First-principles data

Crystal, Symmetry, System, measured, Theory, c-axis lattice thermal conductivity at 300 K from the Boltzmann transport equation with r2SCAN [W/(m·K)]
AcCoC2, "P4_1, tetragonal", temperature: 300, -, r2SCAN+rVV10, 9.43
chalcopyrite CuGaTe2, I-42d, temperature: 300, "thermal conductivity 5.5 W/(m K) (polycrystal, 97% dense, 300 K, absolute steady-state method)", r2SCAN+rVV10, 13.17
ScInTe3, "R3m, rhombohedral", temperature: 300, -, r2SCAN+rVV10, 1.38
Ac2O3, "P-3m1, trigonal", temperature: 300, -, r2SCAN, 3.55